DFT results

Crystal; Space group; System; Theory; Result; observed
pyrite-type platinum diarsenide; -; -; r2SCAN+D4; a-axis lattice constant 5.989 angstrom; a = 5.966 Å (pyrite)
GdScS3; Pnma, No. 62; -; r2SCAN0; "a-axis lattice constant 7.044 angstrom; b-axis lattice constant 9.520 angstrom; length of lattice vector c 6.423 angstrom"; a = 7.036, b = 9.457, c = 6.383 Å (diffraction, on the paper's own axes)
Rh3Pd3Zn3InGa2; Cmm2, No. 35; P = 8 GPa; r2SCAN; "a-axis lattice constant 4.311 angstrom; b-axis lattice constant 12.94 angstrom; length of lattice vector c 5.895 angstrom; density 10.89 g/cm^3; nearest-neighbor distance averaged over all atoms 2.563 angstrom; minimum first-shell coordination distance d_min of Ga 2.531 angstrom"; -
Ba3Bi2TeO9; P-3c1, No. 165; -; revPBE; "a-axis lattice constant 6.298 angstrom; length of lattice vector c 15.199 angstrom"; a = 6.183, c = 14.864 Å (diffraction)